Simulation summary

Li₄MoO₅ [I4] was studied in r²SCANh, where its formation energy equals -2.25 eV per atom.
TmCrTeO6 [P-31c] was studied in r²SCAN+U, where its density equals 6.87 g/cm³ and its energy above competing phases equals -9 meV/atom.
Cs2AgCrCl6 [Fm-3m] was studied in r²SCAN+rVV10, where its formation energy equals -1.79 eV per atom.
zinc blende BeTe was studied in PBE0, where its calculated band gap equals 3.36 eV. Experimentally, it has a band gap of 2.8 eV (zinc blende, 300 K, indirect, optical reflection).
KLiP₂O₆ [P2₁] was studied in r2SCAN, where its formation energy equals -2.43 eV per atom.
Within BKS (force field), stishovite (SiO2) [P42/mnm] (at 2 GPa) is found to have a volume of 7.6 Å³ per atom. Experiment gives SiO2 (P42/mnm) at ambient pressure a volume of 7.75 Å³/atom (diffraction).
Rb₂SbCl₆ [P4/mmm] was studied in r²SCAN+D3, where its formation energy equals -1.64 eV per atom.
Within PBEsol, ZnPt [P-6m2] (fixed LiPt cell) (remark: doubtful) is found to have an electron-phonon coupling constant λ of 0.262.